{"formula": "Ti2CoH6", "sg": "Fm-3m", "xc": "r2SCAN meta-GGA", "net magnetic moment [μB/atom]": 0.00}
{"formula": "AlGaP2", "sg": "P-4m2", "xc": "GFN1-xTB (tight binding)", "volume [Å³/atom]": 21.9}
{"formula": "Na7(HPO4)2(PO4)", "sg": "Pmn21", "xc": "r2SCAN meta-GGA", "formation energy [eV/atom]": -2.20}
{"formula": "Bi2CdFeO6", "sg": "R3", "xc": "r2SCAN meta-GGA", "density [g/cm³]": 8.29, "energy above competing phases [meV/atom]": 67, "cohesive energy [eV/atom]": 4.00}
{"formula": "GeTaN3", "sg": "C2/m", "xc": "r2SCAN meta-GGA", "remark": "without LO-TO splitting", "highest zone-center phonon frequency [cm-1]": 865}
{"formula": "CsLi(N3)2", "sg": "P21/c", "xc": "r²SCAN+rVV10", "formation energy [eV/atom]": -0.23}
{"formula": "Ta2GeTe", "sg": "Imm2", "xc": "DFT-LDA", "remark": "doubtful: it includes the strain energy of another functional's geometry", "formation energy [eV/atom]": -0.16}
{"formula": "6H-SiC", "sg": "P63mc", "case": "+1.6% uniaxial strain along [0001]", "xc": "DFT (PBEsol)", "volume [Å³/atom]": 10.5, "experimental value": "unstrained SiC (6-layer polytype, P63mc): volume 10.36 Å³/atom (diffraction)"}
{"formula": "ReSi2O3(PO4)3", "sg": "P-1", "xc": "r²SCAN+rVV10", "density [g/cm³]": 3.48, "energy above competing phases [meV/atom]": 4, "cohesive energy [eV/atom]": 5.78}
{"formula": "WC-type NbN", "sg": "P-6m2", "case": "+2% biaxial strain in the (11-20) plane", "xc": "PET-OMAD-S (machine-learned potential)", "lowest optical phonon at the zone centre (negative if imaginary) [cm⁻¹]": 471.1}
{"formula": "Ba2HfO4", "sg": "I4/mmm", "xc": "PET-OMAD-S (machine-learned potential)", "remark": "without LO-TO splitting", "highest zone-center phonon frequency [cm-1]": 525}
{"formula": "fluorite CaF2", "case": "+1% biaxial strain parallel to (111)", "xc": "DFT (PBEsol)", "volume [Å³/atom]": 13.5, "experimental value": "unstrained CaF2 (Fm-3m): volume 13.59 Å³/atom (diffraction)"}
{"formula": "boron subarsenide (B6As)", "xc": "DFT (PBEsol)", "lowest optical phonon at the zone centre (negative if imaginary) [cm⁻¹]": 223.0, "mean lattice thermal conductivity at 300 K [W/(m K)]": 132.1, "lattice thermal conductivity across the c axis at 300 K [W/(m K)]": 142.9, "lattice thermal conductivity along the c axis at 300 K [W/(m K)]": 110.5, "mean lattice thermal conductivity at 300 K with a single isotope of each element [W/(m K)]": 142.3, "experimental value": "thermal conductivity 1.2 W/(cm K) (single crystal, 298 K), thermal conductivity 1.2 W/(cm K) (boron carbide type, rhombohedral, 300 K, crystal orientation not reported)"}
{"formula": "bct In", "xc": "PET-OMAD-S (machine-learned potential)", "remark": "doubtful: it relaxed to a cell whose proportions differ from the given one's by over 8%", "shear modulus (Hill average) [GPa]": 5.58, "Young's modulus (Hill average) [GPa]": 16.02, "elastic constant C11 [GPa]": 55.00, "elastic constant C12 [GPa]": 28.62, "elastic constant C13 [GPa]": 41.47, "elastic constant C33 [GPa]": 45.65, "experimental value": "shear modulus 3.8 GPa (tetragonal), Young's modulus 10.8 GPa (face-centred tetragonal), C11 44.5 GPa (single crystal, 293 K), C12 39.5 GPa (single crystal, 293 K), C13 40.5 GPa (single crystal, 293 K), C33 44.6 GPa (tetragonal, In type)"}
{"formula": "Zr2TiO3", "sg": "P-62m", "xc": "r²SCAN+U", "density [g/cm³]": 6.32, "energy above competing phases [meV/atom]": 100, "states at Fermi level [per eV per atom]": 0.04}
{"formula": "MnSiO3", "sg": "C2221", "xc": "r²SCAN+U", "largest atomic moment [μB]": 4.06, "magnetisation [T]": 0.00, "lead of parallel spins over the best other order [meV per magnetic atom]": -41}
{"formula": "LaB6", "sg": "Pm-3m", "xc": "PET-MAD-S 1.6 (machine-learned potential)", "volume [Å³/atom]": 10.4, "experimental value": "volume 10.26 Å³/atom (diffraction)"}
{"formula": "Rb5Co3O8", "sg": "Cc", "xc": "r²SCAN+U", "density [g/cm³]": 4.09}
{"formula": "RhOCl", "sg": "Pmmn", "xc": "r²SCAN+rVV10", "mean electron effective mass [m_e]": 0.80}
{"formula": "Pt2Si", "sg": "I4/mmm", "case": "(001) surface", "xc": "r²SCAN+rVV10", "surface energy [J/m2]": 1.85}
{"formula": "CsGe2I5", "sg": "Cmm2", "xc": "HSE06 hybrid DFT", "calculated least direct gap [eV]": 1.37}
{"formula": "Zr3Ru", "sg": "P4/mmm", "xc": "r2SCAN meta-GGA", "formation energy [eV/atom]": -0.32}
{"formula": "LaH", "sg": "P63/mmc", "xc": "r2SCAN meta-GGA", "phonon-limited resistivity at 300 K [μΩ cm]": 49.2}
{"formula": "ScGaPAs", "sg": "P3m1", "xc": "DFT (PBEsol)", "lowest optical phonon at the zone centre (negative if imaginary) [cm⁻¹]": 49.12}
{"formula": "NdNi4B", "sg": "P6/mmm", "xc": "r²SCAN, with a core hole", "mean Ni 2p3/2 binding energy with a core hole [eV]": 852.56, "range of the Ni 2p3/2 binding energies over the sites [eV]": 0.92}
{"formula": "rock salt YSe", "xc": "r²SCAN+rVV10", "least plasma energy over polarisations [eV]": 6.53, "share of sunlight that a flat surface absorbs [%]": 28, "plasmonic quality −ε1/ε2 at 633 nm": 2.89, "reflectance at 633 nm [%]": 79, "transmittance of daylight through a film 10 nm thick [%]": 79, "contrast of the reflectance between polarisations at 633 nm [points]": 0}
{"formula": "HfNCl", "sg": "R-3m", "xc": "r²SCAN+rVV10", "lowest optical vibration at Γ [cm⁻¹]": 109, "highest vibration at Γ, with the longitudinal shift [cm⁻¹]": 706, "least principal static permittivity": 5.23}
{"formula": "Co3NiSiGe", "sg": "Pm", "xc": "r2SCAN meta-GGA", "mean distance from Ge to its 10 nearest neighbours [Å]": 2.439, "mean distance from Si to its 10 nearest neighbours [Å]": 2.420}
{"formula": "ZrTiHf2N4", "sg": "I-4m2", "xc": "revPBE", "density of states within about 0.2 eV of the Fermi level [states/eV per atom]": 0.351}
{"formula": "Ni3Ga4(001) slab", "sg": "C2/m", "case": "9.3 Å slab", "xc": "DFT (PBE)", "density of states within about 0.2 eV of the Fermi level [states/eV per atom]": 0.544}
{"formula": "ordered Mg0.5Zn0.5Se", "sg": "Cm", "xc": "PET-OMAD-S (machine-learned potential)", "volume [Å³/atom]": 24.2}
{"formula": "β-LiAl", "sg": "Fd-3m", "case": "+2% biaxial strain in the (001) plane, other dimensions held", "xc": "DFT (PBE)", "resistivity times mean free path, ρλ (in the basal plane) [10⁻¹⁶ Ω m²]": 30.13, "resistivity times mean free path, ρλ (along c) [10⁻¹⁶ Ω m²]": 38.66, "energy relative to the unstrained cell [meV/atom]": 3.879, "mean in-plane stress, positive in tension [GPa]": 1.894}